First-principles data

Calculations on La2MnVO6 (C2/m, No. 12) with r2SCAN+U yield a largest local moment of 4.09 μB. Calculations on ZnSb2O6 (zinc antimonate) (P-31m, No. 162) with HSE yield a mean atomic volume of 11.7 A^3/atom. In experiments on ZnSb2O6 (P42/mnm), the volume is 11.19 Å³/atom (diffraction).